DFT (PBE) run on BaCr2NdO6 (space group Fm-3m) (remark: 4f moments left out) finished: maximum on-site magnetic moment = 1.84 μB, magnetic polarization J = 0.00 T, absolute spin polarisation at the Fermi level = 0.0 %, lowest energy among non-FM spin configurations, referenced to FM = -115 meV per magnetic atom
r2SCAN meta-GGA run on Na5Fe4O8 (space group P-4) finished: maximum on-site magnetic moment = 3.59 μB, magnetic polarization J = 0.05 T, absolute spin polarisation at the Fermi level = 100 %, lowest energy among non-FM spin configurations, referenced to FM = -232 meV per magnetic atom
r²SCAN+U run on Cr2CsF6 (space group Pnma) (remark: the magnetic order is undecided) finished: maximum on-site magnetic moment = 3.10 μB, magnetic polarization J = 0.59 T, lowest energy among non-FM spin configurations, referenced to FM = 1 meV per magnetic atom
r²SCAN+rVV10 run on brownmillerite GaMnO5Sr2 finished: maximum on-site magnetic moment = 3.13 μB, magnetic polarization J = 0.00 T, lowest energy among non-FM spin configurations, referenced to FM = -61 meV per magnetic atom [measured: ordered moment = 3.16 μB (for Mn, neutron powder diffraction)]
r²SCAN+rVV10 run on Cl6Na2Re (space group P-31m) finished: maximum on-site magnetic moment = 1.84 μB, magnetic polarization J = 0.00 T, lowest energy among non-FM spin configurations, referenced to FM = -8.7 meV per magnetic atom
r2SCAN meta-GGA run on K2O6RuSb (space group P23) (remark: the magnetic order is undecided) finished: maximum on-site magnetic moment = 1.56 μB, magnetic polarization J = 0.08 T, lowest energy among non-FM spin configurations, referenced to FM = -1 meV per magnetic atom
r2SCAN meta-GGA run on Co2Se4Sn (space group Pmn21) finished: maximum on-site magnetic moment = 2.26 μB, magnetic polarization J = 0.00 T, lowest energy among non-FM spin configurations, referenced to FM = -121 meV per magnetic atom
r²SCAN+rVV10 run on tetragonal copper manganese arsenide (space group P4/nmm) finished: maximum on-site magnetic moment = 3.91 μB, magnetic polarization J = 0.00 T, absolute spin polarisation at the Fermi level = 0.0 %, lowest energy among non-FM spin configurations, referenced to FM = -161 meV per magnetic atom [measured: MnCuAs (tetragonal Cu2Sb type, P4/nmm): ordered moment = 3.6 μB (film, for Mn, 300 K, neutron diffraction)]
r²SCAN+U+rVV10 run on hübnerite (manganese tungstate) finished: maximum on-site magnetic moment = 4.16 μB, magnetic polarization J = 0.00 T, lowest energy among non-FM spin configurations, referenced to FM = -6 meV per magnetic atom [measured: ordered moment = 4.42 μB (for Mn)]
r²SCAN+rVV10 run on MnNbSb2 (space group P-3m1) finished: maximum on-site magnetic moment = 3.79 μB, magnetic polarization J = 0.52 T, absolute spin polarisation at the Fermi level = 36 %, lowest energy among non-FM spin configurations, referenced to FM = 46 meV per magnetic atom
r²SCAN+rVV10 run on manganese(II) bromide (space group I-42d) finished: maximum on-site magnetic moment = 4.31 μB, magnetic polarization J = 0.00 T, lowest energy among non-FM spin configurations, referenced to FM = -72 meV per magnetic atom [measured: MnBr2 (CdI2 type, P-3m1): ordered moment = 5 μB (for Mn)]
r2SCAN meta-GGA run on Co2Ge2Y (space group I4/mmm) finished: maximum on-site magnetic moment = 0.92 μB, magnetic polarization J = 0.00 T, absolute spin polarisation at the Fermi level = 0.0 %, lowest energy among non-FM spin configurations, referenced to FM = -30 meV per magnetic atom